r2SCAN meta-GGA gives InCa in Pm3̄m a heat of formation of -0.58 eV atom⁻¹.

DFT (PBE) predicts that FeMnLi₂As₂O₈ in Pmc2₁ (remark: not the ground state) has a maximum site-projected spin moment of 4.119 μB and a formation energy referenced to the Pnma phases of LiMnAsO₄ and LiFeAsO₄ of 2.358 meV per atom.

a hybrid's calculation of manganese's light (HSE06 ΔSCF on r2SCAN+U's structure, scaled to measurement) predicts that AlMgLaS₄ in Ama2 (ion: Mn2+) has an E_em(Mn²⁺) of 1.72 eV.

HSE06 hybrid DFT gives FeTiS in F-43m a heat of formation of -0.38 eV atom⁻¹.

r2SCAN meta-GGA predicts that SnNiDy in Pnma has a shear modulus of elasticity of 46 GPa and a Young's modulus of elasticity of 119 GPa.

In experiments on NaCl (Fm-3m), the shear modulus is 15 GPa (cubic, polycrystal, 293 K), the Young's modulus is 38 GPa (cubic, 293 K, polycrystal average from single-crystal data), the C11 is 48.7 GPa (single crystal, 300 K) and the C12 is 12.88 GPa (cubic, single crystal, 298 K). DFT (PBE) gives rock-salt NaCl a harmonic mean of the directional hole effective masses of 1.367 m_0, a G_H of 14.18 GPa, an aggregate Young's modulus Y (VRH) of 35.45 GPa, a c11 of 47.18 GPa and a c12 of 11.82 GPa.

HSE06 hybrid DFT predicts that Ni2PdS6 in P21/c has a calculated VBM–CBM gap of 1.44 eV.

r2SCAN meta-GGA gives Al₂Re in P6₃/mmc a density of states within about 0.2 eV of the Fermi energy of 0.319 states/eV per atom, a ħω_p (directional average) of 3.623 eV, a Drude ħω_p (ab-plane component) of 4.145 eV, a ħω_p,c of 2.240 eV, a ρ × λ (directional average) of 19.43 10⁻¹⁶ Ω m² and a (ρλ)_ab of 15.44 10⁻¹⁶ Ω m².

r2SCAN meta-GGA predicts that Ga₅Os₃Sc₄ in Amm2 has a total magnetic moment per atom of 0.00 Bohr magnetons per atom.

r2SCAN meta-GGA predicts that AuCdPb in F-43m has a heat of formation of -0.15 eV atom⁻¹.

r2SCAN with spin-orbit coupling predicts that AlGeTe₃ in R3̄ has an electronic band gap E_g at the r²SCAN+SOC level of 1.23 eV.

r2SCAN+rVV10 predicts that ThCa₂S₃ in P6₃/mmc has a decomposition energy ΔE_d (compound minus competing phases) of 51 meV per atom.

DFT (PBEsol) gives the (112̄0) face of MoNbN₂ in P6̄m2 (7.3 Å film) an average nearest-neighbour interatomic distance of 2.078 Å, a height difference between the highest and lowest nuclei in the film of 5.836 Å and a shortest interatomic distance of 2.016 Å.

DFT (PBEsol) predicts that a thin film exposing the (101̄0) face of BN (about 9 Å thick, with Al for the outermost B) has a density of states within about 0.2 eV of the Fermi energy of 0.134 states/eV per atom.

HSE06 hybrid DFT gives Zn₄TeS₃ in P4̄3m a calculated direct gap E_g^dir of 2.29 eV.

revTPSS gives Al₂Mg₃N₄ in C2/c (+2.4% uniaxial strain along [100]) an electron band mass of 0.26 m_0.

DFT (PBEsol) predicts that ZrHfCN in P4/mmm has a lowest optical phonon frequency at Γ (imaginary shown as negative) of 186.7 cm-1, a phonon-limited basal-plane resistivity at room temperature of 13.11 μΩ-cm, a c-axis resistivity due to electron-phonon scattering at room temperature of 11.36 μΩ-cm, an e-ph coupling constant of 0.438 and a 300 K electron mean free path of 9.617 nm.

r2SCAN meta-GGA predicts that Ga₄Ir₂Mn in R3̄m has a heat of formation of -0.50 eV atom⁻¹.

In experiments on CuTi (P4/mmm), the volume is 14.08 Å³/atom (diffraction). PET-OMAD-S (machine-learned potential) predicts that CuTi in Pnma has an average volume per atom of 13.8 Å3/atom.

G0W0@r2SCAN predicts that Ba2ZrS4 in I4/mmm has a lowest direct r2SCAN+G0W0 bandgap of 2.01 eV and a G₀W₀/r²SCAN gap difference E_g(direct) − E_g(fundamental) of 0.24 eV.

In the lab, unstrained GaAs (cubic, F-43m) shows a band gap of 1.42 eV (direct). DFT (PBEsol) gives zinc-blende GaAs in F-43m (+2.4% biaxial strain in the (001) plane) (remark: doubtful: the gap is so narrow that the bands may be crossed or inverted) a calculated VBM–CBM gap of 0.06 eV.

As measured, B (amorphous) has a smallest direct gap of 2.08 eV (298 K, onset of direct absorption, tentative assignment, 0.37 um film, optical absorption). r2SCAN0 gives α-B in R3̄m (-3% biaxial strain in the (0001) plane) a calculated E_g^dir of 2.475 eV.

Experiment gives LaNbO4 (monoclinic fergusonite, C2/c) a = 5.558, b = 11.529, c = 5.201 Å (300 K, I2/a setting, powder XRD, on the paper's own axes). Experiment gives LaNbO4 (monoclinic, C2/c) at ambient pressure a density of 5.906 g/cm³ (powder, X-ray density, XRD unit cell). DFT (PBEsol) gives fergusonite LaNbO4 in C2/c (at 12 GPa) a cell length a of 7.060 Å, a cell parameter along the b axis of 10.97 Å, a lattice constant c of 5.043 Å, a crystallographic density D_x of 6.527 g/cm3, an average nearest-neighbour interatomic distance of 1.959 Å and a shortest La–neighbor distance in the first coordination shell of 2.367 Å.

PET-OMAD-S (machine-learned potential) gives Rh₃AlBe₂ in P3̄m1 a G_H of 98.66 GPa, an aggregate Young's modulus Y (VRH) of 253.8 GPa, a max. Γ phonon freq. (computed cell) of 399.1 cm-1, a formation energy referenced to the Pm3̄m phases of BeRh and AlRh of 6.480 meV per atom, a ν_VRH of 0.286 and an aggregate compressional wave velocity V_P of 6.198 km s⁻¹.

Experimentally, unstrained MgH2O2 (P-3m1) has a volume of 8.20 Å³/atom (diffraction). PET-OMat-S+D3(BJ) (machine-learned potential) gives brucite MgH₂O₂ in P3̄m1 (+3% biaxial strain in the (0001) plane) an average volume per atom of 8.3 Å3/atom.

DFT (PBE) predicts that LaCs₃Cl₆ in P2₁/c has an average volume per atom of 42.1 Å3/atom.

TASK predicts that ScGa₂N₃ in I4̄m2 (on the lattice of Ga2AlN3) (remark: doubtful) has an electron band mass of 0.32 m_0.

G0W0@r2SCAN, before the exciton predicts that Mg₂Na₃PCl₄ in R3̄m has a one-shot GW bandgap before subtracting the exciton binding energy of 4.24 eV.

HSE06@PBE gives HgMgS₂ in P4̄m2 (-2% biaxial strain in the (001) plane) a calculated E_g^dir of 2.127 eV.

r2SCAN+rVV10 with independent particles and HSE06's gap gives Sn₂BeOF₄ in P1̄ an ion-clamped dielectric constant within the independent-particle approximation (IPA) of 3.62, an Abbe value of 20.0, a variation of the optical absorption onset with polarisation of 0.36 eV and an absorption coefficient at 589 nm of 0.00 per μm.

vdW-DF predicts that the (110) face of CsCl-type CoSi in Pm3̄m (9.7 Å film) has a density of states within about 0.2 eV of the Fermi energy of 0.646 states/eV per atom, a spin polarization ratio near the Fermi energy of -1.99 % and a maximum site-projected spin moment of 0.502 μB.

r2SCAN meta-GGA predicts that Pt₂TiNa₃ in P4/mmm has a solar absorption efficiency of a flat surface of 39 %, a plasmonic FOM (−Re ε/Im ε) at 633 nm of 0.47, a reflectance at 633 nm of 55 %, a visible light transmittance of a film 10 nm thick of 41 %, a polarization-dependent reflectance difference (633 nm) of 11 points and an E_p,mid/E_p,max of the three principal plasma energies of 1.